First-principles data

- CoWZrSi₂ (space group I4̄m2), -1.5% isotropic strain within the (110) plane: r2SCAN meta-GGA volume 15 A^3/atom
- GaNaGeSe₄ (space group I4̄): r2SCANh volume 27 A^3/atom
- Mg2Pd3Zn3 (space group Pmmm): r2SCAN meta-GGA volume 15 A^3/atom
- Sc4OsCl4 (space group C2/c): r2SCAN meta-GGA volume 22 A^3/atom
- HfPSe (space group Immm): GGA-PBEsol volume 18 A^3/atom
- SnCu₇ (space group Fm3̄m): r2SCAN+SOC volume 13 A^3/atom
- La₂Na₂SbCl₅ (space group I4/mmm), pressure: 2 GPa: PBEsol+D3(BJ) volume 29 A^3/atom
- Hf₆O₁₄ (space group P1̄): r2SCAN+rVV10 volume 12 A^3/atom
- InRuSc₂ (space group P4/mmm), pressure: 1 GPa: HSE03 volume 19 A^3/atom; vs measured: InRuSc2 (P4/mmm) at ambient pressure: volume = 19.23 Å³/atom (293 K, diffraction)
- Au₂GeO₃ (space group Cc): r2SCAN meta-GGA volume 15 A^3/atom
- sodium manganese trifluoride (NaMnF₃) (space group Pnma): r2SCAN meta-GGA volume 13 A^3/atom; vs measured: volume = 12.76 Å³/atom (diffraction)
- AlGaCa₆ (space group I4/mmm): r2SCAN meta-GGA volume 34 A^3/atom
- Ru₃YB₂ (space group P6/mmm): r2SCAN meta-GGA volume 13 A^3/atom; vs measured: volume = 13.13 Å³/atom (diffraction)
- CuRb₂I₂Cl₂ (space group Cmce): r2SCAN+rVV10 volume 33 A^3/atom
- Ga₅N₂PAs₂ (space group R3m), -1.6% isotropic strain within the (0001) plane: PET-OMat-S (machine-learned potential) volume 18 A^3/atom
- In₃Sc₇ (space group Cmmm): r2SCAN meta-GGA volume 23 A^3/atom
- CoZrGe (space group P6₃/mmc): mBEEF volume 15 A^3/atom
- C₄O₆ (space group P2₁/c): rVV10 volume 11 A^3/atom
- AlSrSi₅O₂N₇ (space group P1): r2SCAN meta-GGA volume 12 A^3/atom
- Cs₈As₂Te (space group Immm): r2SCAN+rVV10 volume 45 A^3/atom
- MgHo₂Ge₂ (space group P4/mbm): r2SCAN meta-GGA volume 22 A^3/atom
- C₁₁H₁₂N₆O₃ (space group Cc): r2SCAN+rVV10 volume 9 A^3/atom
- MgCdGe2As4 (space group P1): r2SCAN meta-GGA volume 25 A^3/atom
- Sc2SeP (space group R-3m): SOGGA volume 19 A^3/atom